Computed values

## orthorhombic Sr<sub>2</sub>Pt<sub>6</sub>GeP (Pmmn)
DFT-r2SCAN results
volume per atom: 19.7 A^3/atom

## Ti2Au (I4/mmm)
DFT-PBEsol results
volume per atom: 16.6 A^3/atom

## tetragonal YIrIn<sub>4</sub>Ga (P4/mmm)
DFT-r2SCAN results
volume per atom: 22.1 A^3/atom

## tetragonal bismuth oxyselenide (I4/mmm)
DFT-r2SCAN results
volume per atom: 18.6 A^3/atom
experiment: volume = 18.49 Å³/atom (diffraction)

## Pb2As2S5 (P21)
r2SCAN+rVV10 results
volume per atom: 23.8 A^3/atom
experiment: volume = 23.64 Å³/atom (diffraction)

## BaCe2O2Te2 (I4/mmm)
DFT-r2SCAN results
volume per atom: 26.0 A^3/atom

## RbK2Cu3P2 (R-3m), +1.5% uniaxial strain along [11-20]
DFT-HSE06 results
volume per atom: 24.6 A^3/atom

## Tl2Ba3SrCu2HgO10 (I4mm)
r2SCAN+U results
volume per atom: 16.6 A^3/atom

## orthorhombic PtIrNi<sub>2</sub>Al<sub>4</sub> (Pmm2)
MACE-MPA-0 (machine-learned potential) results
volume per atom: 13.2 A^3/atom

## trigonal MnFe<sub>3</sub>SiSe<sub>2</sub>Cl<sub>2</sub> (P3m1)
DFT-r2SCAN results
volume per atom: 20.3 A^3/atom

## trigonal Mg<sub>3</sub>Be<sub>8</sub>Al<sub>6</sub>GeSiN<sub>16</sub> (P3m1)
DFT-r2SCAN results
volume per atom: 9.0 A^3/atom

## GeI4 (I-42m)
r2SCAN+D3(BJ) results
volume per atom: 43.9 A^3/atom
experiment: GeI4 (Pa-3): volume = 42.02 Å³/atom (diffraction)

## orthorhombic BaSrAu<sub>2</sub>P<sub>2</sub> (Imm2)
DFT (LDA) results
volume per atom: 23.4 A^3/atom

## monoclinic Rb<sub>2</sub>Tl<sub>3</sub>NpO<sub>6</sub> (C2/m)
DFT-r2SCAN results
volume per atom: 20.6 A^3/atom

## triclinic Sr<sub>4</sub>PtZr<sub>3</sub>O<sub>12</sub> (P-1)
DFT-r2SCAN results
volume per atom: 13.5 A^3/atom

## orthorhombic SrCa<sub>2</sub>O<sub>3</sub> (Immm)
DFT-r2SCAN results
volume per atom: 14.9 A^3/atom

## tetragonal PdAg<sub>2</sub> (I4/mmm)
r2SCAN+rVV10 results
volume per atom: 16.1 A^3/atom

## triclinic zinc molybdenum oxide (P-1)
r2SCAN0 results
volume per atom: 14.2 A^3/atom
experiment: volume = 14.27 Å³/atom (diffraction)

## orthorhombic Mn<sub>2</sub>CoPo<sub>3</sub> (Cmc2<sub>1</sub>)
DFT-r2SCAN results
volume per atom: 28.4 A^3/atom

## Ba2PI (R-3m)
DFT-r2SCAN results
volume per atom: 40.8 A^3/atom

## kesterite copper zinc tin sulphide, +3.6% isotropic strain within the (001) plane
DFT-HSE06 results
volume per atom: 20.8 A^3/atom
experiment: unstrained Cu2ZnSnS4 (I-4): volume = 20.02 Å³/atom (293 K, diffraction)

## hexagonal magnesium diboride
DFT (LDA) results
volume per atom: 9.2 A^3/atom
experiment: volume = 9.68 Å³/atom (diffraction)

## trigonal Mg<sub>2</sub>ZnO<sub>3</sub> (P-3m1)
r2SCANh results
volume per atom: 9.4 A^3/atom

## tetragonal Sc<sub>2</sub>PdSb<sub>3</sub> (P-4m2), +1.5% isotropic strain within the (001) plane
DFT-r2SCAN results
volume per atom: 23.1 A^3/atom